Computed values

According to HSE06+D3, trigonal In<sub>2</sub>ZrS<sub>4</sub>Cl<sub>2</sub> (P-3m1) has a cell volume per atom of 22.8 Å³ per atom.
In experiments on BeSO4 (I-4), the volume is 11.59 Å³/atom (diffraction). According to SevenNet-0 (machine-learned potential), alpha-beryllium sulfate has a cell volume per atom of 12.2 Å³ per atom.
Experimentally, Sc (P63/mmc) has a shear modulus of 29.1 GPa (CRC handbook value). Experimentally, Sc (hcp, α, P63/mmc) has a Poisson's ratio of 0.279 (298 K). Experimentally, Sc (α, P63/mmc) has a Young's modulus of 74.4 GPa (300 K). At the PET-OMat-S (machine-learned potential) level, fcc scandium shows an isotropic shear modulus μ (Hill approximation) of 20.46 GPa, a polycrystalline Young's modulus (Hill) of 53.91 GPa, a c<sub>11</sub> of 63.31 GPa, a c<sub>12</sub> of 42.00 GPa, a c<sub>44</sub> of 31.63 GPa and a Poisson's ratio (Voigt–Reuss–Hill average) of 0.317.
At the PET-MAD, by classical dynamics level, monoclinic ZrCu$_{2}$GeS$_{4}$ (Pm) (element: Cu, temperature: 600, vacancies: 0) (remark: an upper limit) shows a base-10 logarithm of the tracer self-diffusion coefficient of copper (or an upper bound on it) in the perfect lattice at 600 K, from molecular dynamics with a universal machine-learning potential of -6.44 cm²/s and a log₁₀ σ<sub>ion</sub> of Cu (value or upper limit, 600 K, perfect crystal, uMLIP-MD) of -1.69 S/cm.
In experiments on unstrained CaMgC2O6 (R-3), the volume is 10.67 Å³/atom (297 K, diffraction). At the PET-OMat-S (machine-learned potential) level, dolomite CaMgC2O6 (R-3) (-1% biaxial strain in the (0001) plane) shows a cell volume per atom of 10.9 Å³ per atom.
According to r2SCAN+U, rhombohedral Ni<sub>3</sub>MnO<sub>4</sub> (R-3m) has a maximum local magnetic moment of 4.19 Bohr magnetons, a saturation magnetic polarisation J<sub>s</sub> of 0.00 T and an energy gain of the FM state over the most stable alternative spin configuration of -103 meV per magnetic atom.
At the PBE0 level, orthorhombic Hf<sub>2</sub>ZrTiO<sub>8</sub> (C222) shows a theoretical minimum direct energy gap of 5.299 eV.
At the r2SCAN+rVV10 level, hexagonal InAlS<sub>3</sub> (P6<sub>1</sub>) shows a net magnetic moment μ of 0.00 μB per atom.